Task: estimate the HSE06+SOC result for the In0.5625Ga0.4375As/In0.625Al0.375As0.5625P0.4375 heterojunction, coherently strained to (001)-oriented InP.
Answer: barrier height for electrons going from In0.5625Ga0.4375As to In0.625Al0.375As0.5625P0.4375 0.557 eV, barrier height for holes going from In0.5625Ga0.4375As to In0.625Al0.375As0.5625P0.4375 0.353 eV, theoretical band gap E_g of In0.5625Ga0.4375As 0.601 eV and theoretical band gap E_g of In0.625Al0.375As0.5625P0.4375 1.510 eV

Task: estimate the r²SCAN+SOC result for holes in CdC6O4Cl2·3H2O (space group C2/c) (remark: The undoped crystal's own electrons and holes change the coefficient by 10 μV/K or more up to 10¹⁸ per cm³ at 900 K, and the second set's often at heavier doping and lower temperature too. Those values hang on the gap, and on giving electrons and holes the same relaxation time. r2SCAN usually makes a gap too narrow. HSE06 gives these bands a gap of 2.11 eV; The holes are so heavy that they may hop rather than move in bands, which the calculation assumes).
Answer: Seebeck coefficient at room temperature and a carrier concentration of 1e+18 cm⁻³ 706 uV/K, Seebeck coefficient at room temperature and a carrier concentration of 1e+19 cm⁻³ 508 uV/K, Seebeck coefficient at room temperature and a carrier concentration of 1e+20 cm⁻³ 309 uV/K and Seebeck coefficient at room temperature and a carrier concentration of 1e+21 cm⁻³ 112 uV/K

Q: What does optPBE-vdW give for TaW3N4 (space group Cmm2) (remark: doubtful: it includes the strain energy of another functional's geometry)?
A: The E_form is -0.45 eV atom⁻¹.

Q: What does r2SCAN give for Zn2InPN4 (space group Pmn21)?
A: The Zn-projected mean phonon frequency is 188 1/cm, the In-projected mean phonon frequency is 162 1/cm, the P-projected mean phonon frequency is 550 1/cm and the N-projected mean phonon frequency is 599 1/cm.

Task: estimate the r²SCAN shifted to the HSE06 gap+SOC result for AgBi2SbO6 (space group R3).
Answer: ordinary index n_o at 589 nm (E ⊥ c) 2.47 and refractive index at 589 nm for light polarized along c 2.39

Q: What does r2SCAN give for Li5Ca3Ag2 (space group P4/mbm)?
A: The rigidity modulus is 10 GPa and the E is 27 GPa.

Q: What does r²SCAN+rVV10 give for a (10-10) slab of Gd3Mg3In2Pb (space group P-62m)?
A: The γ_surf is 1.11 J/m^2.

Q: What does r²SCAN+rVV10 give for C12H9ClN2O4 (space group P-1)?
A: The C 2p orbital occupancy per atom is 2.8, the centroid of the occupied C 2p PDOS (E_VBM = 0) is -4.85 eV, the H 1s orbital occupancy per atom is 0.7, the centroid of the occupied H 1s PDOS (E_VBM = 0) is -5.89 eV, the O 2p orbital occupancy per atom is 4.7 and the centroid of the occupied O 2p PDOS (E_VBM = 0) is -3.02 eV.

Q: What does PBEsol give for A15 Cr3Si?
A: The atomic volume is 11.1 Å3/atom.
When it is measured, the volume is 11.81 Å³/atom (diffraction).

Task: estimate the r2SCAN result for Ta2W (space group C2/m).
Answer: distance between nearest tungsten atoms 2.76 Å and NN Ta–W separation 2.77 Å

Task: estimate the r²SCAN+U result for Na2CuMgF6 (space group P21/c).
Answer: theoretical minimum direct band gap 2.88 eV

Task: estimate the r²SCAN+SOC result for hole-type charge carriers in AuGaSe2 (space group P42/m).
Answer: Seebeck coefficient at room temperature and a carrier concentration of 1e+18 cm⁻³ 518 uV/K, Seebeck coefficient at room temperature and a carrier concentration of 1e+19 cm⁻³ 322 uV/K, Seebeck coefficient at room temperature and a carrier concentration of 1e+20 cm⁻³ 144 uV/K and Seebeck coefficient at room temperature and a carrier concentration of 1e+21 cm⁻³ 43 uV/K